Zr4CN3 in I4/mmm
functional: LDA
calculated band gap E_g: 0.0 eV

orthorhombic SiP in Cmc21, on the r2SCAN+rVV10 structure
functional: DD-RSH-CAM
calculated band gap E_g: 2.0 eV
measured: band gap 1.71 eV

(010) Ru2CuAl3 surface in Cmmm, 6.2 Å thick
functional: HSE06
calculated band gap E_g: 0.0 eV

Y2MgIrO6 in P2_1/c
functional: HSE06
calculated band gap E_g: 1.5 eV

VW4Si10 in Fmmm, (001) surface, 11.3 Å film
functional: HISS
calculated band gap E_g: 0.0 eV

MgTe in Fm-3m, at 0.5 GPa
functional: GAM
calculated band gap E_g: 0.3 eV
measured: MgTe (F-43m) at ambient pressure: band gap 3.67 eV (2 K)

Y5AgS8 in I-4
functional: r2SCAN
calculated band gap E_g: 2.0 eV

Ti4RhAu in P4/mmm
functional: r2SCAN
calculated band gap E_g: 0.0 eV

Ba2Ca2Sb2Se in I4/mmm
functional: MN12-SX
calculated band gap E_g: 1.1 eV

SrMg2In4 in I4/mmm
functional: r2SCAN
calculated band gap E_g: 0.0 eV

La2AgScSe5 in Cmc2_1
functional: HSE06
calculated band gap E_g: 0.8 eV

ZrCu3Si2 in C2/m
functional: r²SCAN+rVV10
calculated band gap E_g: 0.0 eV

W2IrRh3Al2 in I4mm
functional: HSE06
calculated band gap E_g: 0.0 eV

NaAgZn4Sc2O8 in R-3m
functional: HSE06
calculated band gap E_g: 3.0 eV

Zn2Ge3O8 in P4_332
functional: DD-r²SCANH with spin-orbit coupling
calculated band gap E_g: 5.9 eV

LiSrAl3N4 in P-1, at the r²SCAN equilibrium geometry
functional: G₀W₀@r²SCAN
calculated band gap E_g: 4.8 eV
measured: optical gap 4.7 eV

Ca3SeC3 in Cmmm, +1.5% axial strain along [010] at fixed cross-section
functional: MS1
calculated band gap E_g: 0.7 eV

LaYO3 in P21/m
functional: GW (G₀W₀@r²SCAN)
calculated band gap E_g: 4.6 eV

CaZn2P2 in P-3m1
functional: G0W0 with spin-orbit coupling
calculated band gap E_g: 1.7 eV

ordered Cs1.5K0.5MoS4 in P-3m1
functional: HSE06
calculated band gap E_g: 2.6 eV

CuGaSnS4 in I-4
functional: HSE06
calculated band gap E_g: 2.1 eV

C7H14ClNO2 in P2_1/m
functional: HSE06
calculated band gap E_g: 6.7 eV

Mg2Ge2PBi2As in C2
functional: sX-LDA
remark: doubtful: the gap is so narrow that the bands may be crossed or inverted
calculated band gap E_g: 0.1 eV

Sc3RhPd2Ga3 in P-62m
functional: r2SCAN
calculated band gap E_g: 0.0 eV